DFT results

Ta2PdSe2S4 [C2/m], at 300 K / r2SCAN+rVV10 / lattice thermal conductivity within one 100 nm grain (a) 0.97 W/(m K) / lattice thermal conductivity within one 100 nm grain (b) 17 W/(m K) / lattice thermal conductivity within one 100 nm grain (c) 4.5 W/(m K)
BiSiSe3 [R-3] / r2SCAN+rVV10 / mean linear thermal expansion (100 K) 10.2 ppm/K / mean linear thermal expansion (200 K) 11.7 ppm/K / mean linear thermal expansion (300 K) 12.2 ppm/K / mean linear thermal expansion (400 K) 12.3 ppm/K / mean linear thermal expansion (500 K) 12.4 ppm/K / mean linear thermal expansion (700 K) 12.5 ppm/K
RbZn2(HPO4)(PO4) [P-1], interstitial Zn, in the growth that favours it most / r2SCAN with HSE06 band edges (remark: further charges may be stable) / formation energy with Fermi level in mid gap 3.60 eV
W2RuNi [I4/mmm] / MACE-MPA-0 (machine-learned potential) / volume 14.2 Å³ per atom
rhombohedral B6O [R-3m] / revPBE / volume 7.5 Å³ per atom [observed: volume 7.37 Å³/atom (diffraction)]
Fm-3m LuS(100) on R-3m GeSb2Te4(0001) / r2SCAN+rVV10 / shortest distance across 3.05 Å
YMgPd4Ga2 [P4/mmm] / DFT (r2SCAN) / unscreened plasma energy of free electrons 6.04 eV / least unscreened plasma energy over polarisations 5.67 eV / lowest plasmon 12.80 eV / plasmonic quality −ε1/ε2 at 633 nm 0.27 / sunlight absorbed by an opaque piece 37 % / daylight through a 10 nm film 40 %
rhombohedral ZnInGaO4 [R3m], Ce_Ga center / DD-RSH-CAM (remark: further charges may be stable) / zero phonon line (hole capture at charge 0) 3.70 eV / relaxation energy (hole capture at charge 0) 1.19 eV / mean phonon energy (hole capture at charge 0) 78 meV / lower bound on the Huang Rhys factor (hole capture at charge 0) 15.3 / classical barrier to nonradiative capture (hole capture at charge 0) 1.33 eV / emission peak if radiative (hole capture at charge 0) 2.51 eV
orthorhombic Co3GeN [Cmcm] / DFT (r2SCAN) / bulk modulus 196 GPa
triclinic GeSi15 [P1] / DFT (r2SCAN) / energy above hull 2 meV/atom / cohesive energy 4.62 eV/atom / density 2.52 g/cm³
O-Ge glass (33.3 at.% Ge, balance O), H_O center / hybrid DFT (HSE06) (remark: this method missed its lab check; a learned potential made the glass) / standard deviation over sites of the vertical level above valence band (charge 0 to +1) 0.17 eV / standard deviation over sites of the vertical level above valence band (charge -1 to 0) 0.14 eV
rhombohedral NaGaTa(PO4)3 [R3c] / DFT (r2SCAN) / theoretical band gap 3.93 eV
orthorhombic Ta2Ge [Pnma], Al_Ge center, substituted fraction x = 1/8 / DFT-PBEsol / density of states within about 0.4 eV of the Fermi level 0.357 states/eV per atom
Co2NiIrGa4 [R-3m] / DFT (r2SCAN) / log moment slope with log volume 1.38 / hydrostatic bulk modulus 181 GPa
tetragonal Cu15Nb2V3Se20 [P-42m] / DFT (r2SCAN) / field gradient Vzz (Nb) 0.35 ×10²¹ V/m² / field gradient's asymmetry (Nb) 0.29 / quadrupole coupling size (Nb) 2.68 MHz / highest NQR line (Nb) 0.444 MHz
cubic ZrS2 [Fd-3m] / DFT (r2SCAN) / theoretical band gap 0.79 eV [observed: ZrS2 (P-3m1): band gap 1.68 eV (n-type)]
orthorhombic YClF2 [Cmcm] / DFT (r2SCAN) / volume 15.7 Å³ per atom
rhombohedral Ge6C [R3m], V_C^{0} center (site 1 of 2), 42 atoms per supercell / DFT (r2SCAN) / density of states within about 0.4 eV of the Fermi level 0.139 states/eV per atom
Gd6WO12 [R-3] / DFT (r2SCAN) (remark: without LO-TO splitting) / highest zone-center phonon frequency 784 cm⁻¹
cubic LiZr4S8 [F-43m] / DFT (r2SCAN) / mean Bader basin volume (Li) 3.6 Å³ / mean Bader basin volume (Zr) 12.6 Å³ / mean Bader basin volume (S) 29.9 Å³
Zn(H2PO2)2 [Pmma] / r2SCAN+rVV10 / shear modulus 13.2 GPa / Young's modulus 34.9 GPa / Poisson ratio 0.33 / density 2.63 g/cm³ / hydrostatic bulk modulus 30.4 GPa / universal anisotropy index 4.5
rhombohedral LaIrSi2 [R-3m], iridium-193 Mössbauer spectra / DFT (r2SCAN) / isomer shift against Ir metal (Ir) 0.46 mm/s
orthorhombic IrGe [Pnma] / DFT (r2SCAN) / volume 15.6 Å³ per atom [observed: volume 15.37 Å³/atom (diffraction)]
KAgCrO4 [P21/m] / DFT (r2SCAN) / volume 16.5 Å³ per atom
rhombohedral Mg6Al7 [R-3m] / DFT (r2SCAN) / reflectance (450 nm) 85 % / reflectance (550 nm) 86 % / reflectance (633 nm) 86 % / reflectance (650 nm) 86 %
trigonal BaCa2P2 [P-3m1], uniaxial strain ε = -1.5% along [11-20] / DFT (r2SCAN) / mean transverse strain 0.491 %
orthorhombic Ag2HgSI2 [Cmc21], (0 1 0) surface plane / r2SCAN+rVV10 (remark: perhaps lowered by a distortion) / surface energy 0.26 J/m²
Y2TeS2 [Immm], electrons / r2SCAN with spin–orbit coupling / highest power factor over relaxation time (with a coefficient of at least 100 microvolt per K, 300 K) 13 ×10¹⁰ W/(m K² s)
trigonal BaSb2O6 [P-31m], K_Ba center / r2SCAN with HSE06 band edges (remark: further charges may be stable) / emission width at 300 K (electron capture at charge 0) 0.69 eV
monoclinic Zr2Mn3Fe [C2] / DFT (r2SCAN) / elastic constant (C11) 182 GPa / elastic constant (C12) 52.1 GPa / elastic constant (C13) 35.1 GPa / elastic constant (C22) 159 GPa / elastic constant (C23) 44.0 GPa / elastic constant (C33) 197 GPa
cubic SiAs4Se8 [F-43m], Al_Si center, optimal growth conditions for forming the defect / r2SCAN+rVV10 with HSE06 band edges / formation energy with Fermi level at valence band top (charge 0) 0.42 eV / formation energy with Fermi level at valence band top (charge -1) 0.43 eV
tetragonal BaPr2In2O7 [P42/mnm], T/K = 300 / DFT (r2SCAN) / lattice thermal conductivity within one 100 nm grain (a) 2.4 W/(m K) / lattice thermal conductivity within one 100 nm grain (b) 2.4 W/(m K) / lattice thermal conductivity within one 100 nm grain (c) 1.7 W/(m K)